DFT results

With rSCAN, we obtain for 3C-SiC (space group F-43m) (+0.8% uniaxial strain along [110]) a hole mass (harmonic mean over directions) of 0.478 m_e, an energy relative to the unstrained cell of 0.984 meV/atom and a uniaxial stress, positive in tension of 3.879 GPa. In experiments on unstrained SiC (3C, F-43m), the hole mass is 0.45 m_e.
With DFT-PBE, we obtain for Tm2NiGe6 (space group Amm2) a density of 8.08 g/cm³, an energy above competing phases of 10 meV/atom and a states at Fermi level of 0.23 per eV per atom.
With r²SCAN+rVV10, we obtain for MoCrAt6 (space group R3) a density of 7.72 g/cm³ and an energy above competing phases of 20 meV/atom.
With r²SCAN+rVV10, we obtain for monoclinic PbGeBr2Cl2 (space group P21/m) a lowest optical vibration of 27 cm⁻¹, a highest vibration at Γ, with the longitudinal shift of 268 cm⁻¹, a total width of the hyperbolic ranges of 178 cm⁻¹ and a lowest polar vibration of 37 cm⁻¹.
With DFT (r2SCAN), we obtain for rhombohedral In3Pb (space group R-3m) a volume of 28 Å³ per atom.
Calculations on tetragonal Sc2TcAg2 (space group I4/mmm) with DFT (r2SCAN) yield a phonon-limited resistivity at 300 K along the best direction of 10.80 μΩ cm, a ratio of the highest to the lowest resistivity by direction of 5.14, a phonon-limited resistivity at 77 K by Ziman's formula in r2SCAN of 3.86 μΩ cm, a rise of the phonon-limited resistivity with temperature at 300 K in r2SCAN of 0.36 % per K, a Drude lifetime of the electrons at 300 K in r2SCAN of 11.6 fs and a plasma energy in r2SCAN of 4.26 eV.
With r²SCAN+rVV10, we obtain for BaIr2Ge2 (space group I4/mmm) a density of 10.60 g/cm³, a cohesive energy of 5.80 eV/atom and a states at Fermi level of 0.201 per eV per atom.
Calculations on monoclinic Rb4HfBi2S (space group Pm) with r²SCAN+rVV10 yield a density of 4.88 g/cm³, an energy above competing phases of 135 meV/atom and a cohesive energy of 2.93 eV/atom.
Calculations on cubic AlB3N4 (space group P-43m) (+3.38% [110]/[001] shear strain) with DFT-PBE yield a computed band gap of 3.4 eV.
With DFT-PBEsol, we obtain for cubic Cs4ClF3 (space group Pm-3m) a density of 4.144 g/cm³, a mean distance to the nearest neighbour of 3.150 Å, a lattice constant a of 6.300 Å, a mean distance from F to its 6 nearest neighbours of 3.150 Å and a mean distance from Cl to its 6 nearest neighbours of 3.150 Å.
With DFT (r2SCAN), we obtain for CsCo2As2 (space group I4/mmm) a computed band gap of 0.0 eV.
Calculations on FeF4 (space group I4/mmm) with DFT (r2SCAN) yield a density of 3.59 g/cm³ and a cohesive energy of 3.81 eV/atom.
With r²SCAN+rVV10, we obtain for vacancy-ordered double perovskite Cs2SnCl6 an energy of formation of -1.9 eV per atom.
With r²SCAN+rVV10, we obtain for rhombohedral GeSe (space group R-3m) an energy of formation of -0.2 eV per atom. When GeSe (Pnma) is measured, the formation enthalpy is -50.3 kJ/mol, or -0.26066 eV/atom (298.15 K).
Calculations on Mo2S3 (space group P21/m) with r²SCAN+rVV10 yield a volume of 16 Å³ per atom. Experimentally, it has a volume of 16.48 Å³/atom (diffraction).
Calculations on orthorhombic LiAlS2 (space group Pna21) with DFT (r2SCAN) yield a volume of 20 Å³ per atom.